Computed values

[r2SCAN shifted to the HSE06 gap] GaP3O9 (space group Cc, monoclinic): refractive index at 589 nm (along b) = 1.60, refractive index at 589 nm (at 58° from a) = 1.61, refractive index at 589 nm (at 22° from c) = 1.62
[r2SCAN] BaZnCm2O5 (space group I4/mcm, tetragonal): nearest neighbours (Zn–O) = 1.95 Å, nearest neighbours (Cm–O) = 2.29 Å, nearest neighbours (Ba–O) = 2.89 Å
[r2SCAN+rVV10] AgIn3As2S2 (space group P-4m2): rms displacement along one axis at 0 K (Ag) = 0.058 Å, rms displacement along one axis at 0 K (In) = 0.043 Å, rms displacement along one axis at 0 K (As) = 0.043 Å, rms displacement along one axis at 0 K (S) = 0.055 Å
[r2SCAN] DyFe2Ge2 (space group I4/mmm, tetragonal): shear modulus = 57.9 GPa, Young's modulus = 149 GPa, Poisson ratio = 0.28, density = 8.39 g/cm³, hydrostatic bulk modulus = 115 GPa, universal anisotropy index = 0.34
[r2SCAN+rVV10] Cs2Ba2US6 (space group C2/m), at 600 K: median free path (heat carriers) = 5.5 nm, median speed (heat carriers) = 1.5 km/s, median lifetime (heat carriers) = 3.6 ps
[r2SCAN+rVV10] melt-quenched amorphous GeSbTeSe (atomic ratio Ge:Sb:Te:Se = 30:16:48:6) (remark: a learned potential made the glass): harmonic heat capacity (500 K) = 0.230 J/(g K), harmonic heat capacity (600 K) = 0.231 J/(g K)
[r2SCAN+rVV10] C16H18N2O3S (space group P-1, triclinic): field gradient Vzz (S) = -22.9 ×10²¹ V/m², field gradient's asymmetry (S) = 0.84, quadrupole coupling size (S) = 38.5 MHz, highest NQR line (S) = 21.4 MHz
[PBEsol] KNbO3 (space group R-3, rhombohedral) (remark: without LO-TO splitting): highest zone-center phonon = 771 cm⁻¹; vs experimental value: KNbO3 (orthorhombic perovskite, Amm2): highest zone-centre phonon 600 cm⁻¹ (ceramic, 300 K, Raman)
[r2SCAN+U+rVV10 shifted to the HSE06 gap] TlCrGe2Br8 (space group P-3, trigonal): refractive index at long wavelengths = 2.24, electronic permittivity = 5.03, refractive index at 589 nm = 2.39, birefringence at long wavelengths = 0.003, birefringence at 589 nm = 0.018, onset of direct absorption at 1 per μm = 2.59 eV
[r2SCAN+rVV10] InAs(110) [F-43m]/Gd2O3(110) [Ia-3]: work of separation = 0.670 J/m², shortest distance across = 2.16 Å, interface dipole = 1.78 eV
[r2SCAN+rVV10] WSi2(001) [I4/mmm]/NbN(10-10) [P-6m2]: work of separation = 2.33 J/m², shortest distance across = 1.83 Å, contact potential = -1.00 eV
[r2SCAN] SrMgRh (space group Pnma): width of hyperbolic range = 0.00 eV, mean interband ε2 from 800 to 2500 nm = 31